Simulation summary

MgFeVMo3O14 in P21; r2SCAN+U; magnetic moment: 0.0 μB per atom
AlPt₂Si in P4mm; r2SCAN; formation energy: -0.8 eV per atom
a-O₆₆.₆₇Si₃₃.₃₃, Hᵢ; HSE06 (remark: this method failed its lab check; a learned potential made the glass; HSE06 spreads holes too much in silica); standard deviation over sites of the transition level above valence band (+1/0): 0.20 eV; standard deviation over sites of the transition level above valence band (0/-1): 0.43 eV; standard deviation over sites of the transition level above valence band (+1/-1): 0.21 eV
As₃Mn₂ in R3̄c; r2SCAN; field gradient Vzz (Mn): -0.35 ×10²¹ V/m²; field gradient's asymmetry (Mn): 0.00; quadrupole coupling size (Mn): 2.77 MHz; highest NQR line (Mn): 0.832 MHz; field gradient Vzz (As): 13.8 ×10²¹ V/m²; field gradient's asymmetry (As): 0.37
Au₅La₄Pd₂ in P2/m; r2SCAN; reflectance (450 nm): 41 %; reflectance (550 nm): 42 %; reflectance (633 nm): 49 %; reflectance (650 nm): 50 %
LaMgSn in P6₃/mmc; r2SCAN; electrons per atom (filled shells, La 5d): 2.4; band centre from the Fermi level (filled shells, La 5d): -1.70 eV; electrons per atom (filled shells, La 4f): 0.1; band centre from the Fermi level (filled shells, La 4f): -1.33 eV; electrons per atom (filled shells, Sn 5s): 1.5; band centre from the Fermi level (filled shells, Sn 5s): -7.46 eV
Al₂As₃B₅N₄ in Imm2; PET-OMAD-S (machine-learned potential) (remark: doubtful: it includes the strain energy of another functional's geometry); formation energy: -0.3 eV per atom
Cl₄Cs₂O₂U in C2/m, biaxial ε∥ = +1.5%, (001) plane; r2SCAN+D4; volume: 30 Å³ per atom; vs experimental value: unstrained Cl4Cs2O2U (C2/m): volume 29.24 Å³/atom (diffraction)
film of trigonal Ag₂F (101̄0) on monoclinic Ta₂O₅ (100); r2SCAN+rVV10; shortest distance across: 2.02 Å; interface dipole: -0.33 eV
gadolinium orthoferrite (FeGdO₃); PBE0; isotropic shear modulus: 89.7 GPa; isotropic Young's modulus: 233 GPa; isotropic Poisson's ratio: 0.299; elastic constant C11: 300 GPa; elastic constant C12: 143 GPa; elastic constant C13: 143 GPa
Ge₄InLa₂Rh₃ in P4̄m2; HSE06; calculated band gap: 0.0 eV
F₄La₂Te in R3̄m; r2SCAN; hole Frohlich coupling: 3.22; hole polaron binding: 131 meV; mean longitudinal polar phonon: 38 meV